{"formula": "In4LaPt4", "sg": "P63/mmc", "xc": "r²SCAN", "volume [Å³/atom]": 21}
{"formula": "CoGeNb4", "sg": "P4/mcc", "xc": "r²SCAN", "volume [Å³/atom]": 16}
{"formula": "CuHfSnO5", "sg": "P1", "xc": "r²SCAN+rVV10", "volume [Å³/atom]": 12}
{"formula": "CuGeO3", "sg": "P21/c", "xc": "r²SCAN", "volume [Å³/atom]": 10, "measured": "CuGeO3 (Pmma): volume 11.95 Å³/atom (diffraction)"}